Calculations on Sr1 Zn2 in P4/nmm with DFT (r2SCAN) yield a cell volume per atom of 24.7 Å³ per atom. Measurements on Sr1 Zn2 (Imma) find a volume of 24.28 Å³/atom (diffraction).
Calculations on C2 N2 Nb1 Zr3 in R-3m with DFT (r2SCAN) yield a superconducting critical temperature Tc at μ* = 0.10 of 13 K and a superconducting critical temperature Tc at μ* = 0.16 of 7.0 K.
Calculations on Cr1 O6 Pd1 Ti1 in P4₂nm (calculated at 600 K) with DFT (r2SCAN) yield a κph ∥ a of 3.3 W/mK, a lattice thermal conductivity along [010] of 3.3 W/mK and a lattice thermal conductivity along the c axis of 2.7 W/mK.
With r2SCAN with HSE06 band edges, we obtain for vanadium on the Cu site in Cu2 S2 Se1 Si1 in Imm2 (remark: further charges may be stable) a zero-phonon line for electron capture in charge state +2 of 1.11 eV, a structural relaxation energy after a defect of charge +2 captures an electron of 0.17 eV, a mean phonon energy of the q → q − 1 electron-capture transition with q = +2 of 36 meV, a lower limit of the Huang-Rhys parameter for electron capture at q = +2 of 4.7, a classical nonradiative multiphonon (NMP) barrier for electron capture in charge state +2 of 1.28 eV and a PL band maximum ħω_max for radiative capture of a CBM electron in charge state +2 of 0.94 eV.
With hybrid DFT (HSE06), we obtain for N2 O6 Tl1 in P1 a calculated smallest valence-to-conduction band separation at the same k-point of 3.95 eV, a calculated band gap including spin-orbit coupling of 3.66 eV and a calculated smallest direct gap including spin–orbit coupling (SOC) of 3.96 eV.
With DFT (r2SCAN), we obtain for Sr5AuIn4 in P4/mmm a CIE L* of 80, an a* value of 5, a yellowness (b*) of 2 and a colour coordinate C* (CIELAB) of 5.
Calculations on n-type carriers in Au1 Ga1 Hf1 in P-6m2 with HSE06 + spin-orbit coupling yield a (PF/τ)_max (300 K) of 2.6 ×10¹⁰ W/(m K² s), a (PF/τ)_max (600 K) of 5.2 ×10¹⁰ W/(m K² s) and a (PF/τ)_max (900 K) of 5.6 ×10¹⁰ W/(m K² s).
With hybrid DFT (HSE06), we obtain for Ca1 Sb1 Sn2 in P4/mmm (remark: doubtful) a ⟨vF⟩ of 7.494 10⁵ m/s.